{"formula": "C2H4ON2 (P-1, 36 atoms per cell, 100 K, diffraction)", "source": "experimental", "conventional cell volume [Å³]": 321}
{"formula": "TiO2 (anatase, I41/amd, 12 atoms per cell)", "source": "experimental", "conventional cell volume [Å³]": 137}
{"formula": "CoB (Pnma, 8 atoms per cell, powder X-ray diffraction)", "source": "experimental", "conventional cell volume [Å³]": 63}
{"formula": "TbGaPt (Pnma, Z = 4, diffraction)", "source": "experimental", "conventional cell volume [Å³]": 231}
{"formula": "Rb2Mo6Se6 (Tl2Mo6Se6 type, P63/m, 14 atoms per cell, single crystal, X-ray diffraction)", "source": "experimental", "conventional cell volume [Å³]": 334}
{"formula": "C4H9Cl3N5P3 (P-1, Z = 2, 120 K, diffraction)", "source": "experimental", "conventional cell volume [Å³]": 566}
{"formula": "Ce3S4 (Th3P4 type, I-43d, Z = 4)", "source": "experimental", "conventional cell volume [Å³]": 641}
{"formula": "CsFeP2O7 (P21/c, 44 atoms per cell, 293 K, diffraction)", "source": "experimental", "conventional cell volume [Å³]": 620}